## monoclinic CaGe2O5
r2SCANh results
calculated widest gap near the Fermi level: 4.375 eV
calculated gap between filled and empty levels: 4.375 eV

## rock-salt PbTe (Fm-3m, No. 225), Pb-site Lu, site fraction 1/16
mBEEF results
calculated widest gap near the Fermi level: 1.086 eV
calculated gap between filled and empty levels: 0.000 eV
lab value: undoped PbTe (rock salt, Fm-3m): band gap 0.31 eV (300 K)

## La2Hf3O9 (I23, No. 197)
HSE06 results
calculated widest gap near the Fermi level: 4.423 eV
calculated gap between filled and empty levels: 4.423 eV

## HfS3 (P2_1/m, No. 11)
HSE06+D3(BJ) results
calculated widest gap near the Fermi level: 1.873 eV
calculated gap between filled and empty levels: 1.873 eV
lab value: band gap 2.45 eV (monoclinic P2_1/m, single crystal, UV-VIS absorption)

## MgTlF3 (Pm-3m, No. 221)
PBE0 results
calculated widest gap near the Fermi level: 5.942 eV
calculated gap between filled and empty levels: 5.942 eV

## Mg2MnCl6, neutral Mg antisite on the Cl site (next to 2 Mg and 1 Mn) in a sheet, 27-atom simulation cell
HSE06 results
calculated widest gap near the Fermi level: 1.922 eV
calculated gap between filled and empty levels: 1.289 eV
net spin moment of the cell: 16 μB
largest spin moment on one atom: 4.712 μB

## Na2AgTlF6 (R3, No. 146), Tl-site Sn, site fraction 1/4
HSE06 results
remark: doubtful
calculated widest gap near the Fermi level: 2.117 eV

## CdHg4As2I4 (P2_1, No. 4), neutral As vacancy (site 1 of 2), 44-atom simulation cell
MS1 results
calculated widest gap near the Fermi level: 1.093 eV
calculated gap between filled and empty levels: 0.000 eV

## orthorhombic BeSiN2, Be-site Au, site fraction 1/8
HSE06 results
calculated widest gap near the Fermi level: 3.741 eV
calculated gap between filled and empty levels: 1.445 eV
net spin moment of the cell: 1 μB
largest spin moment on one atom: 0.372 μB

## orthorhombic InS, S-site Be, site fraction 1/16
r²SCAN results
remark: doubtful
calculated widest gap near the Fermi level: 1.018 eV
calculated gap between filled and empty levels: 1.018 eV
lab value: undoped InS (orthorhombic, Pnnm): band gap 2.11 eV (single crystal, 10 K, optical absorption)

## ordered PbS0.25Se0.75 (Pmm2, No. 25)
HSE06 results
calculated widest gap near the Fermi level: 0.671 eV
calculated gap between filled and empty levels: 0.671 eV

## A-La2O3, La-site Eu, site fraction 1/18
HSE06+SOC results
remark: doubtful
calculated widest gap near the Fermi level: 3.498 eV
lab value: undoped La2O3 (P-3m1): band gap 5.5 eV (optical edge)

## US2O9 (P-1, No. 2), O-site N (site 2 of 9), 5.56% N-doped
N12-SX results
remark: doubtful
calculated widest gap near the Fermi level: 3.016 eV